Measurements on unstrained Al (Fm-3m) find a volume of 16.60 Å³/atom (diffraction). We ran LDA on hcp Al [P63/mmc] (+0.8% uniaxial strain along [0001]) and found that its cell volume per atom is 16.0 Å3/atom.